| formula | symmetry | case | theory | remark | calculated minimum vertical band gap [eV] | measured |
|---|---|---|---|---|---|---|
| S5SnZn4 | I-4m2 | - | B3LYP | - | 2.511 | - |
| Cd8Se3Te5 | Pm | Pm order with 50% unlike pairs | HSE06 | - | 1.256 | - |
| wurtzite cadmium sulfide | P63mc | - | HSEsol | - | 2.127 | band gap = 2.42 eV (bulk) |
| GeSi2 | P3m1 | - | HSE06@PBE | - | 1.889 | - |
| Al4AsBi3 | P-4m2 | - | LDA | doubtful: the gap is so narrow that the bands may be crossed or inverted | 0.047 | - |
| tin nitride | I-43d | external pressure of 20 GPa | r2SCANh | - | 2.748 | Sn3N4 (γ, spinel, Fd-3m) at ambient pressure: band gap = 1.55 eV |
| rock-salt sodium fluoride | Fm-3m | - | LDA | - | 6.434 | band gap = 11.5 eV |
| B1 calcium selenide | - | -1.2% biaxial strain parallel to (001) | LDA | - | 2.722 | unstrained CaSe (NaCl structure, Fm-3m): smallest direct gap = 4.9 eV (2 K, at X) |
| lithium antimonide | Fm-3m | - | PBE+D3(BJ) | - | 2.801 | Li3Sb (Fm-3m): smallest direct gap = 3.1 eV (film, optical) |
| ordered W0.5Mo0.5S2 | P-6m2 | -1% strain applied along the [1-100] axis | LDA | - | 1.595 | unstrained W0.5Mo0.5S2 (alloy, P63/mmc): smallest direct gap = 1.92 eV (80 K, reflectance) |
| α-quartz SiO2 | P3121 | +1% biaxial strain in the (0001) plane | GLLB-SC | - | 10.01 | unstrained SiO2 (P42/mnm): optical gap = 8.75 eV (single crystal, 290 K, optical absorption threshold) |
| Al3BN2P2 | P-4m2 | +1.6% strain applied along the [001] axis | TPSS | - | 0.417 | - |
| rock-salt barium telluride | Fm-3m | external pressure of 3 GPa | HSE06@PBE | - | 2.362 | - |
| ordered In0.5Al0.5Sb | P3m1 | - | HSE06 | - | 0.939 | - |
| wurtzite BP | P63mc | +3% uniaxial strain along [0001] | RPBE | - | 2.584 | BP (F-43m): smallest direct gap = 4.25 eV (film, photo- and electroreflectance) |
| BrClPt | Cc | +1.5% biaxial strain parallel to (010) | r2SCAN | - | 1.451 | - |